Computed values

As measured, V3Pt (Pm-3n) has a volume of 13.95 Å³/atom (diffraction). According to CHGNet 0.3.0 (machine-learned potential), A15 V$_{3}$Pt [Pm$\bar{3}$n] has a V/N of 14.0 Å^3/atom.